First-principles data

Cu2Ga2Te3S (C2, No. 5) by r²SCAN -> calculated smallest valence-to-conduction band separation at the same k-point 0.77 eV
C16H24Mn3N22O10 (P-1, No. 2) by r2SCAN+rVV10 -> calculated smallest valence-to-conduction band separation at the same k-point 1.21 eV
Cs3Nd2DyO6 (C2/m, No. 12) by HSE06 (remark: 4f levels left out) -> calculated smallest valence-to-conduction band separation at the same k-point 4.02 eV
NaCl-type KBr, r2SCAN+rVV10 optimized structure by QSGW with the vertex -> calculated smallest valence-to-conduction band separation at the same k-point 7.66 eV; vs experiment: band gap 7.4 eV